In4Al4As5Sb3 (Cm, monoclinic), neutral antisite Sb on the In sublattice (SbIn) (site 3 of 4), 32 atoms per supercell / r2SCAN / average outward displacement of the defect's nearest neighbors 0.117 Å / maximum host-atom displacement 0.153 Å
C10H7FN2O2 (P2_1, monoclinic) / r²SCAN+rVV10 / formation energy per atom -0.31 eV atom⁻¹
amorphous Al74Si26 oxynitride with 43% N / r²SCAN+rVV10 (remark: a learned potential made the glass; this method failed its lab check; its conductivities tend to be low) / κAF at 100 K 0.531 W/(m K) / κAF at 150 K 0.847 W/(m K) / κAF at 200 K 1.09 W/(m K) / κAF at 250 K 1.26 W/(m K) / κAF at 400 K 1.56 W/(m K) / κAF at 500 K 1.66 W/(m K)
La6Ir3Ag (P21/m) / r2SCAN / elastic stiffness C44 11.9 GPa / elastic stiffness C55 13.3 GPa / elastic stiffness C66 19.6 GPa / elastic stiffness C15 0.4 GPa / elastic stiffness C25 2.8 GPa / elastic stiffness C35 10.9 GPa
Ag-Cu compound Ag6Cu (I4/mmm, tetragonal), neutral N in an interstitial position (N_i), 35 atoms per supercell / PBEsol / DOS within ~0.4 eV of EF 0.280 states/eV per atom
YAuTe2 (Amm2), holes / r²SCAN with spin–orbit coupling (remark: The undoped crystal's own electrons and holes change the coefficient by 10 μV/K or more up to 10²¹ per cm³ at 300 K, up to 10²¹ at 600 K and up to 10²¹ at 900 K, and the second set's often at heavier doping and lower temperature too. Those values, of which some even have their sign reversed, hang on the overlap, and on giving electrons and holes the same relaxation time. r2SCAN can close a real gap. HSE06 gives these bands no gap) / Seebeck coefficient (1e+18 cm⁻³ doping, 600 K) -3 μV/K / Seebeck coefficient (1e+19 cm⁻³ doping, 600 K) -3 μV/K / Seebeck coefficient (1e+20 cm⁻³ doping, 600 K) -3 μV/K / Seebeck coefficient (1e+21 cm⁻³ doping, 600 K) -5 μV/K
ErSb(100)/Mg2SiO4(100) / r²SCAN+rVV10 (remark: this method failed a lab check: work of separation) / interface separation energy 0.81 J/m2
EuPS3 (P2_1/c, monoclinic) / r2SCAN / site-resolved magnetic moment (Eu) 6.87 μ_B
BiSnSbO6 (P312, trigonal), vacant Bi site (VBi) / r²SCAN with HSE06 band edges / E_ZPL (electron capture, initial charge -2) 2.69 eV / dFC (electron capture, initial charge state -2) 1.16 eV / average phonon energy ⟨ħω⟩ for electron trapping at a defect of charge -2 59 meV / lower bound on the electron–phonon coupling strength (Huang–Rhys S) for electron capture at defect charge -2 19.8 / classical barrier height Eb for radiationless electron capture at defect charge -2 0.51 eV / PL peak position for radiative electron capture by the -2 charge state 1.53 eV
K2HfTeO6 (Fm-3m, cubic) / LDA+U / calculated minimum vertical band gap 2.719 eV
ThNi2B2C (I4/mmm) / r2SCAN / electron-phonon coupling parameter λep 0.78 / share of the total EPC constant due to the three lowest-frequency phonon branches 36 % / Tc 7.4 K / Tc (anisotropic) 11 K / McMillan Tc 8.5 K / critical temperature Tc estimated with the Allen–Dynes equation 8.9 K [measured: superconducting temperature = 8 K]
Cs2MgGeTe4 (I-42m, tetragonal) / PBEsol / lowest optical phonon frequency at Γ (imaginary shown as negative) 39.53 cm-1
K3MnSc3Se8 (R-3m) / r²SCAN+rVV10 shifted to the HSE06 gap / calculated absorption threshold measured from the band-gap energy 0.28 eV / threshold energy for direct absorption of 10 per micrometer 2.36 eV / coefficient of direct absorption for 589 nm light 6.9 per μm / limiting efficiency of a 0.5-micrometre-thick solar cell based on the direct absorption spectrum 11.4 %
SrCa2Ga2 (P4/mbm) / r2SCAN / mean Bader charge on strontium atoms 0.82 e / mean Bader charge on calcium atoms 1.30 e / mean Bader charge on gallium atoms -1.71 e
sodium cobalt palladium oxide (Na3CoPd3O8) (C2/m, monoclinic) / r²SCAN+U / calculated bandgap energy 0.61 eV
sodium cerium telluride (NaCe5Te8) (I-4, tetragonal) / r²SCAN+rVV10 / energy above the convex hull 0.0 meV/atom / energy of cohesion 4.76 eV atom⁻¹ / volumetric mass density 6.57 g/cc / ΔHf (incl. SOC) -1.682 eV atom⁻¹
TaIrGe (F-43m) / PBEsol / GH 81.28 GPa / Young's modulus (Voigt–Reuss–Hill average) 216.8 GPa / second-order elastic constant C11 295.1 GPa / second-order elastic constant C12 177.9 GPa / second-order elastic constant C44 101.2 GPa
Ta2O3(TeO3)2 (P2_1/c, monoclinic), O-site N (NO), Wyck. 4e, frac. coords [0.28, 0.07, 0.91] / r²SCAN with HSE06 band edges / E_ZPL (electron capture, initial charge 0) 2.83 eV / dFC (electron capture, initial charge state 0) 1.38 eV / average phonon energy ⟨ħω⟩ for electron trapping at a defect of charge 0 53 meV / lower bound on the electron–phonon coupling strength (Huang–Rhys S) for electron capture at defect charge 0 26.2 / classical barrier height Eb for radiationless electron capture at defect charge 0 0.38 eV / PL peak position for radiative electron capture by the 0 charge state 1.45 eV
La4RuIr2 (C2/m) / r2SCAN / formation energy per atom -0.58 eV atom⁻¹
hafnium zirconium vanadium nitride (HfZr2V2N5) (R-3m, rhombohedral), neutral vacant N site (Va_N) (next to 6 Zr), pure-element reservoirs, 40-atom supercell / PET-OMat-S (machine-learned potential) / defect formation energy 3.40 eV
CsLi2(OH)3 (P2_1/m, monoclinic) / r2SCAN (remark: without LO-TO splitting) / top zone-centre optical mode 3821 cm-1
niobium vanadium oxide (NbVO4) (P2_1/c, monoclinic) / r²SCAN+U / Pugh's ratio B/G 2.15 / longitudinal sound velocity vL 8.27 km s⁻¹ / shear sound velocity 4.43 km s⁻¹ / average sound velocity 4.95 km s⁻¹ / ΘD 660 K / minimal lattice thermal conductivity (k_min) 1.9 W/(m K)
Cs2TiP4O13 (P-1) / r2SCAN / K0 28 GPa
ordered Ge0.3125Si0.6875 (P1, triclinic), (010) slab, Ge-terminated, with Ge, Si and Si beneath and, on the other side, Si-terminated, with Ge, Si, Si and Ge beneath / r2SCAN / mean specific surface energy 1.52 J/m2 / average isotropic surface stress (positive = tensile) 1.6 N/m
ordered Hg0.25Cd0.75Te (I-42m, tetragonal), (110) slab, HgCdTe2-terminated, with Cd2Te2 beneath, from the bulk band edges / r²SCAN+rVV10 / CBM depth below vacuum 4.69 eV
Al2HfO5 glass, O-site H (HO), arithmetic mean over sites, Fermi level at EV, with respect to molecular H2 and molecular O2 / HSE06 (remark: this method failed its lab check; a learned potential made the glass; the carrier often lies away from the defect) / formation energy for q = 0 6.10 eV / formation energy for q = -1 10.92 eV
Pb3SeTe2 (P-3m1, trigonal) / DSH / calculated minimum vertical band gap 0.914 eV
Y3Ge5(011)/AlGaAs2(001) [zincblende (100)] / r²SCAN+rVV10 / minimum interfacial distance 2.63 Å / interfacial dipole energy -1.78 eV
Hf-V-Pd compound HfVPd14 (P4/mmm, tetragonal) / r2SCAN / density of states at the Fermi energy including spin-orbit interaction 0.98 per eV per atom
MnTe2O5 (P4_2/nbc, tetragonal) / r²SCAN+U / Néel temperature TN 16 K / mean-field transition temperature TMF 20 K / Weiss temperature -12 K / bandwidth of spin-wave excitations 2.7 meV / maximum magnon propagation speed 1.1 km s⁻¹ / slowest spin-wave velocity vsw 0.80 km s⁻¹
MgPd2Al2 (P-3m1) / r2SCAN / average Bader volume per Mg atom 5.7 Å3 / average Bader volume per Pd atom 28.9 Å3 / average Bader volume per Al atom 9.9 Å3
tantalum molybdenum nickel boride (Ta3MoNi2B4) (Pmm2, orthorhombic) / r2SCAN / volumetric mass density 12.30 g/cc / energy above the lowest-energy combination of other phases 15 meV/atom / energy of cohesion 7.05 eV atom⁻¹ / density of states at the Fermi energy 0.40 per eV per atom